DFT results

Fe2O3 in C2/c, #15 by r²SCAN+U -> V/N 10.7 Å^3/atom [experiment: Fe2O3 (R-3c): volume = 10.04 Å³/atom (diffraction)]
CsBiOSe in P4/nmm by hybrid DFT (HSE06) -> V/N 32.1 Å^3/atom
ordered Rb0.5K0.5Au in I41/amd, #141 by DFT (PBE) -> V/N 42.6 Å^3/atom
Na2ZrI6 in P-31m, #162 by DFT (r2SCAN) -> V/N 38.7 Å^3/atom
Cs2ZnTiSe4 in I-4, #82 by r²SCAN+rVV10 -> V/N 33.0 Å^3/atom
ordered Zn0.75Hg0.25Te in P-43m, #215 by PET-OMAD-S (machine-learned potential) -> V/N 29.6 Å^3/atom
ordered Na0.5Li0.5SbO3 in R3, #146 by DFT (r2SCAN) -> V/N 11.0 Å^3/atom
LiSrAs in P-6m2, #187 by DFT (r2SCAN) -> V/N 24.1 Å^3/atom [experiment: LiSrAs (Pnma): volume = 23.13 Å³/atom (295 K, diffraction)]
CsTi2Cl7 in P2/c, #13 by r²SCAN+U+rVV10 -> V/N 25.9 Å^3/atom [experiment: volume = 26.16 Å³/atom (diffraction)]
LiAlSi in F-43m, #216, P = 2.5 GPa by SevenNet-l3i5 (machine-learned potential) -> V/N 16.8 Å^3/atom [experiment: LiAlSi (F-43m) at ambient pressure: volume = 17.38 Å³/atom (diffraction)]
hcp Re by DFT (PBE) -> V/N 14.9 Å^3/atom [experiment: volume = 14.71 Å³/atom (diffraction)]
LiNiSi in P-3m1, #164 by DFT (PBE) -> V/N 11.4 Å^3/atom
antiperovskite Sr3NSb, +1.6% (111) biaxial strain by DFT (PBEsol) -> V/N 27.7 Å^3/atom
Zr2Ni in I4/mcm, #140, P = 3 GPa by DFT (PBE) -> V/N 18.0 Å^3/atom [experiment: Zr2Ni (I4/mcm) at ambient pressure: volume = 18.47 Å³/atom (diffraction)]
L12 TiPd3 by DFT (r2SCAN) -> V/N 14.7 Å^3/atom [experiment: volume = 13.94 Å³/atom (diffraction)]
PmPt6Bi in Fm-3m, #225 by DFT (r2SCAN) -> V/N 17.8 Å^3/atom
CsCl-type ScRu, +0.5% (001) biaxial strain by PET-MAD-S 1.6 (machine-learned potential) -> V/N 16.4 Å^3/atom [experiment: unstrained ScRu (Pm-3m): volume = 16.43 Å³/atom (diffraction)]
ordered Hf0.5Ti0.5B2 in Pmmm, #47 by DFT (LDA) -> V/N 8.9 Å^3/atom
SrI2 in Fm-3m, #225 by DFT (PBEsol) -> V/N 41.2 Å^3/atom [experiment: SrI2 (Pbca): volume = 41.18 Å³/atom (diffraction)]
RuO2 in P42/mnm, +2% biaxial strain in the (001) plane by MACE-MPA-0 (machine-learned potential) -> V/N 11.1 Å^3/atom [experiment: unstrained RuO2 (P42/mnm): volume = 10.45 Å³/atom (diffraction)]
Sr3CaO4 in R-3m by r²SCAN+rVV10 -> V/N 16.1 Å^3/atom
CrVN2 in Pmm2 by r²SCAN+rVV10 -> V/N 8.8 Å^3/atom
TiNbSbO6 in P-1 by DFT (r2SCAN) -> V/N 12.3 Å^3/atom
Ru2Al2Ge in P-3m1, #164 by DFT (r2SCAN) -> V/N 15.4 Å^3/atom
CdPbSe2 in R-3m, #166 by DFT (LDA) -> V/N 24.8 Å^3/atom
zinc blende ZnSe in F-43m, #216, +3% (110) biaxial strain by DFT (LDA) -> V/N 23.1 Å^3/atom [experiment: unstrained ZnSe (F-43m): volume = 22.55 Å³/atom (diffraction)]
Ba4N2Se in P2/m, #10 by DFT (r2SCAN) -> V/N 32.0 Å^3/atom
NbIrGe in Pnma, #62 by PET-OMAD-S (machine-learned potential) -> V/N 15.4 Å^3/atom [experiment: volume = 15.52 Å³/atom (diffraction)]
antifluorite Mg2Si, -0.8% (001) biaxial strain by DFT (PBEsol) -> V/N 20.8 Å^3/atom [experiment: unstrained Mg2Si (Fm-3m): volume = 21.22 Å³/atom (diffraction)]
Li2C6(CO3) in P321, #150 by r²SCAN+rVV10 -> V/N 9.1 Å^3/atom
KTcSe4 in I41/a, #88 by DFT (r2SCAN) -> V/N 32.3 Å^3/atom
ordered Cd0.5Zn0.5S in P-4m2, #115 by DFT (PBE) -> V/N 22.9 Å^3/atom